Measurements on CeMnNi4 (F-43m) find a saturation moment per atom of 0.8233 μB (cubic MgCu4Sn-type, 2 K, magnetization).
Q: What does r²SCAN give for CeMnNi4 in F-43m?
A: The magnetic moment is 0.8 μB/atom.

Q: What does r²SCAN give for Ta2Ti2CN3 in P3m1 (using the Ta2W2CN3 cell parameters)?
A: The magnetic moment is 0.2 μB/atom.

Task: estimate the r²SCAN result for BaCN2 (barium cyanamide) in I4/mcm.
Answer: magnetic moment 0.0 μB/atom

Q: What does r²SCAN give for VMnPd3 in C2/c?
A: The magnetic moment is 0.0 μB/atom.

Task: estimate the r²SCAN result for NaLa3O4 in Pm-3m.
Answer: magnetic moment 0.0 μB/atom

Task: estimate the HSE06 result for hexagonal FeInO3.
Answer: magnetic moment 0.0 μB/atom

Q: What does r²SCAN give for Co3InGe2 in P6/mmm?
A: The magnetic moment is 0.0 μB/atom.

Task: estimate the r2SCAN+U result for Na3Co5O10 in Cm.
Answer: magnetic moment 0.0 μB/atom

Q: What does r2SCAN+rVV10 give for HfTa4WGa4 in P4/m?
A: The magnetic moment is 0.0 μB/atom.

Q: What does r²SCAN give for Pt9Si in C2/m?
A: The magnetic moment is 0.0 μB/atom.

Task: estimate the r2SCAN+U result for Mn2O(BO3) in P21/c.
Answer: magnetic moment 0.0 μB/atom

Q: What does r²SCAN give for VZn2Ga in P4/mmm?
A: The magnetic moment is 0.0 μB/atom.